Simulation summary

r²SCAN+rVV10 run on Ba4Pd (P2/m) finished: single-crystal elastic constant C46 = 0.3 GPa
DFT-r2SCAN run on Y6TeO12 (R-3, No. 148), (21-31) face finished: specific surface energy = 1.2 J/m2
r²SCAN+rVV10 run on K3Sc2HfTe6 (C2/m, No. 12) finished: calculated band gap in the presence of spin-orbit coupling = 0.00 eV
r²SCAN+rVV10 run on AgPd3Te6 (R3, No. 146) finished: L* (CIELAB colour) = 85, CIE a* = -3, CIELAB b* = 3, C* = 4
r²SCAN+U run on CaCuCo2F8 (Cmmm, No. 65) finished: density ρ = 4.08 g/cm3
DFT-r2SCAN run on CsBiO3 (Pm-3m, No. 221) finished: current spin polarisation (positive for majority spin) = 1 %, smallest principal value of the plasma frequency tensor = 2.32 eV, ħω_p (largest principal component) = 2.32 eV, resistivity × mean free path (ρλ) = 32.5 10⁻¹⁶ Ω m², best-axis resistivity scaling figure of merit ρ_0 × λ = 32.5 10⁻¹⁶ Ω m², resistivity–mean free path product along the least favorable axis = 32.5 10⁻¹⁶ Ω m²
DFT-r2SCAN run on Ba2CrH7 (C2/c, No. 15) finished: electron effective mass at 7° from the normal to the bc plane = 5.9 m_e, m_e* at 7° from c = 11 m_e, electron effective mass along b = 11 m_e
DFT-r2SCAN run on CaNbAl11 (C2/m, No. 12) finished: volume-normalized absorption cross section of a small nanosphere in water (400–700 nm) = 8.5 μm²/μm³, volume-normalized absorption cross section of a small nanosphere in water (700–1350 nm) = 2.6 μm²/μm³
DFT-r2SCAN run on Ni4Pd2Pt3 (C2/m, No. 12) finished: μ_Pd = 0.29 Bohr magnetons
r²SCAN+rVV10 run on Cs3CaNp3S8 (R-3m, No. 166) finished: μ_Np = 3.20 Bohr magnetons
DFT-r2SCAN run on Cd2ZnSnF8 (Cmmm) finished: electron effective mass along the c axis = 0.78 m_e, effective mass of electrons along the crystallographic a axis = 0.85 m_e, electron effective mass along b = 0.86 m_e
DFT-r2SCAN run on Ti6WAl3 (P2_1/m, No. 11) finished: mean atoms-in-molecules (AIM) charge on Ti = 0.84 e, mean atoms-in-molecules (AIM) charge on W = -2.06 e, mean atoms-in-molecules (AIM) charge on Al = -0.99 e
SevenNet-0+D3(BJ) (machine-learned potential) run on CH4 (methane) (I-43m, No. 217) finished: V/N = 8 Å³ per atom
DFT-r2SCAN run on LaAu4In2 (I4/mmm, No. 139) finished: resistivity–mean free path product along the worst axis = 21.3 ×10⁻¹⁶ Ω m²
r²SCAN+U+rVV10 run on CoAuF6 (P-1, No. 2) finished: pressure coefficient of the band gap dE_g/dP = -32.0 meV/GPa, calculated dE_g/d ln V = 0.98 eV, calculated dE_g^dir/d ln V = 0.84 eV, log-log slope of magnetic moment versus volume = 0.02, inverse volume compressibility = 30.7 GPa
DFT-HSE06 run on Zn2SnGeAs4 (I-4), (100) surface, 5.7 Å film finished: VBM depth below vacuum = 5.2 eV
DFT-r2SCAN run on interface between a-Ta0.7Y0.3O2.2 and SiGe (remark: a learned potential made the glass; this method failed its lab check) finished: ρ (insulator) = 6.645 g/cm3, ion-clamped dielectric constant of the insulator = 3.810
DFT-r2SCAN run on PdCu4 (P4_2/m, No. 84) finished: Pd 4d PDOS at E_F (states/eV/Pd atom) = 0.24, Cu 3d PDOS at E_F (states/eV/Cu atom) = 0.11
DFT-r2SCAN run on CdGa4As4S (R3m, No. 160) finished: electron effective mass m* = 0.07 m_e
DFT-r2SCAN run on LaNiZn3 (Cmcm, No. 63) finished: single-crystal elastic constant C44 = 21.1 GPa, single-crystal elastic constant C55 = 34.7 GPa, single-crystal elastic constant C66 = 28.9 GPa
a hybrid's calculation of manganese's light (HSE06 ΔSCF on r²SCAN+U's structure, scaled to measurement) run on ZnBeO2 (Pna2_1, No. 33) finished: luminescence energy of divalent manganese = 2.24 eV
DFT-r2SCAN run on ScHfMo4 (F-43m, No. 216) (remark: without LO-TO splitting) finished: highest optical phonon frequency at Γ = 319 cm-1
a learned potential run on CeZr2N4 (Pnma, No. 62), pair: Ce Zr finished: lowest two-atom swap energy from a machine-learned potential (MLIP-relaxed cells, no DFT relaxation) = 0.80 eV, lowest alternative site-ordering energy with the crystal as zero, by MLIP on cells optimised with the MLIP and not DFT (smallest cells, or any cell when clearly below zero) = 25 meV/atom
r²SCAN + spin-orbit coupling run on C20H24N2O10 (P-1, No. 2) finished: valence-band spin splitting Δ_v = 0.00 meV, valence-band spin-splitting strength α_v = 0.00 eV Å, spin-splitting energy ΔE (CB) = 0.00 meV, CB spin-splitting coefficient α = 0.00 eV Å